C11b WSi2: theory against experiment

C13. Experiment gives 81 GPa. Calculations give 91 GPa with revPBE, 93.3 GPa with BEEF-vdW, 103.4 GPa with DFT (LDA), 99.6 GPa with DFT-HSE06, 101 GPa with DFT-PBEsol, 90.1 GPa with RPBE, 99.9 GPa with PBE0, 92.8 GPa with rev-vdW-DF2, 92.52 GPa with DFT-PBE, 104 GPa with AM05, 108 GPa with HSE06+D3, 100 GPa with PBE+D3, 98.8 GPa with DFT-r2SCAN and 180.2 GPa with SevenNet-0 (machine-learned potential).

C12. Experiment gives 121.7 GPa. Calculations give 126 GPa with r2SCAN0, 107 GPa with optB88-vdW, 120 GPa with DFT-r2SCAN, 125 GPa with r2SCAN+D3, 114 GPa with revPBE, 128 GPa with DFT-PBEsol, 112 GPa with RPBE, 125 GPa with DFT-HSE06, 114.1 GPa with DFT-PBE, 81.8 GPa with vdW-DF2, 125 GPa with PBE0, 124 GPa with r2SCAN+D4, 128 GPa with DFT (LDA) and 128 GPa with MS2.

C66. In the lab it is 217.5 GPa. Calculations give 217 GPa with DFT-r2SCAN, 213 GPa with DFT-PBEsol, 200 GPa with DFT-PBE, 202 GPa with rev-vdW-DF2, 194 GPa with RPBE, 225 GPa with PBE0, 224 GPa with r2SCANh, 196 GPa with revPBE, 217 GPa with DFT (LDA), 223 GPa with DFT-HSE06, 202 GPa with SCAN, 163 GPa with BLYP, 204 GPa with vdW-DF3-opt2 and 211 GPa with LAK.

Heat capacity at 300 K. In the lab it is 15.35 cal/(mol K) (heat capacity, 293 K). Calculations give 64.5 J/(K mol WSi2) with r2SCAN, quasi-harmonic to first order, at constant pressure, with the electrons' part, if any and 64.5 J/(K mol WSi2) with DFT-r2SCAN.

Resistivity at 300 K. Measurements give 70 μΩ cm. Calculations give 10.69 μΩ cm with DFT-PBEsol, 10.34 μΩ cm with DFT-r2SCAN, 11 μΩ cm with PBEsol with spin–orbit coupling and 11.38 μΩ cm with the Boltzmann equation for a metal (on r2SCAN's electron-phonon coupling, with PBEsol's spin-orbit correction).